| formula | symmetry | case | theory | remark | result | experiment |
|---|---|---|---|---|---|---|
| cubic MoNbZn<sub>4</sub> | F-43m | - | r2SCAN | - | formation energy -0.2 eV per atom | - |
| monoclinic AgCoSe<sub>2</sub> | C2/m | - | r2SCAN | - | formation energy -0.2 eV per atom | - |
| EuAuSb | P63/mmc | - | r2SCAN+rVV10 | - | states at the Fermi level per eV per atom of its element (Eu 5d) 0.18; states at the Fermi level per eV per atom of its element (Eu 4f) 0.10; states at the Fermi level per eV per atom of its element (Au 5d) 0.026; states at the Fermi level per eV per atom of its element (Sb 5s) 0.008; states at the Fermi level per eV per atom of its element (Sb 5p) 0.058 | - |
| ScNb6Sn5 | R-3m | - | r2SCAN | - | permittivity at 633 nm (ε1) 3.0; permittivity at 633 nm (ε2) 19 | - |
| Ti2InGa | P4/mmm | - | optB86b-vdW | - | lowest optical phonon at the zone centre (negative if imaginary) 101.2 cm⁻¹ | - |
| B1 NY (110) | - | top layer NY, then NY | r2SCAN | - | outer atoms move out from slab middle (Y) -0.10 Å; outer atoms move out from slab middle (N) -0.18 Å | - |
| monoclinic Na<sub>3</sub>NpS<sub>6</sub>Sr<sub>2</sub> | C2/m | - | r2SCAN+rVV10 | - | electron density of states mass 7.7 m_e; effective density of conduction states at 300 K 5.4e+20 per cm³; distance to the next conduction band of its spin 0.00 eV; hole mass 7.9 m_e; hole density of states mass 6.2 m_e; effective density of valence states at 300 K 3.9e+20 per cm³ | - |
| La2NiN3 | Immm | - | r2SCAN | - | bulk modulus 156 GPa | - |
| trigonal Br<sub>6</sub>LiTcTl | P-31c | - | r2SCAN+rVV10 | - | sizes of spin moments (with spin-orbit coupling, Tc) 2.16 μB | - |
| Zr2Sn | Pnma | no spin | r2SCAN | - | theoretical band gap 0.0 eV | - |
| C14H8N6Ni2 | C2/c | - | r2SCAN+rVV10 | - | nearest neighbours (C–H) 1.08 Å; nearest neighbours (C–N) 1.16 Å; nearest neighbours (Ni–C) 1.83 Å; nearest neighbours (Ni–N) 2.04 Å | - |
| trigonal AgScTe<sub>2</sub> | P-3m1 | - | r2SCAN+rVV10 | - | rms displacement at 298 K (Ag, c) 0.146 Å; rms displacement at 298 K (Ag, perpendicular to c) 0.167 Å; rms displacement at 298 K (Sc, c) 0.106 Å; rms displacement at 298 K (Sc, perpendicular to c) 0.108 Å; rms displacement at 298 K (Te, c) 0.104 Å; rms displacement at 298 K (Te, perpendicular to c) 0.098 Å | - |
| triclinic ordered Hf<sub>0.5</sub>Ti<sub>0.5</sub>Nb<sub>0.5</sub>Ta<sub>0.5</sub>C<sub>2</sub> | P-1 | - | r2SCAN | - | volume 11 Å³ per atom | - |
| a-Hf<sub>0.6</sub>Al<sub>0.4</sub>O<sub>1.8</sub>/GaSb stack | - | - | r2SCAN with hybrid band edges | a learned potential made the glass; this method failed its lab check | electron barrier 2.454 eV; hole barrier 3.611 eV | - |
| tetragonal GeMgO<sub>6</sub>Te (110) | P4<sub>2</sub>nm | - | r2SCAN | - | surface energy 1.3 J/m² | - |
| YTi4N6 | Cmcm | - | r2SCAN | - | mean Bader charge (Y) 2.00 e; mean Bader charge (Ti) 2.01 e; mean Bader charge (N) -1.67 e | - |
| monoclinic B<sub>5</sub>CdK<sub>3</sub>O<sub>10</sub> | P2<sub>1</sub>/c | - | B3LYP | it relaxed far from the starting structure | formation energy -2.5 eV per atom | - |
| trigonal Bi<sub>4</sub>GeTe<sub>7</sub> | P-3m1 | - | HSE06 | - | theoretical band gap 0.9 eV | band gap = 0.21 eV (powder, temperature dependence of resistivity in the intrinsic region) |
| tetragonal Ag<sub>3</sub>PSe<sub>4</sub> | I-42m | hole carriers | HSE06 + spin-orbit coupling | - | Seebeck coefficient at 600 K (doping 1e+18 per cm³) 756 μV/K; Seebeck coefficient at 600 K (doping 1e+19 per cm³) 558 μV/K; Seebeck coefficient at 600 K (doping 1e+20 per cm³) 361 μV/K; Seebeck coefficient at 600 K (doping 1e+21 per cm³) 171 μV/K | - |
| monoclinic AuF<sub>4</sub>Li | C2/c | - | r2SCAN | - | energy above hull 0.0 meV/atom; cohesive energy 3.34 eV/atom; density 6.04 g/cm³; formation energy with spin-orbit coupling -1.937 eV/atom | - |
| HfZrO4 | Pc | La on Hf's site, an ordered alloy | HSE06 | the host may rearrange around La_Hf(+1); the host may rearrange around La_Hf(+2) | transition level above valence band (+2/+1) 0.40 eV; transition level below conduction band (+2/+1) 5.19 eV | - |
| tetragonal GePt<sub>3</sub>Y | P4mm | - | r2SCAN | - | density 13.30 g/cm³; energy above competing phases -1 meV/atom; cohesive energy 5.99 eV/atom; states at Fermi level 0.40 per eV per atom | - |
| monoclinic AsPd<sub>2</sub>Se<sub>3</sub> | C2/m | - | r2SCAN | - | permittivity at 633 nm (ε1) -10; permittivity at 633 nm (ε2) 28 | - |
| orthorhombic RuSiY | Pnma | - | r2SCAN | - | mean phonon frequency (Y) 148 cm-1; mean phonon frequency (Ru) 151 cm-1; mean phonon frequency (Si) 289 cm-1 | - |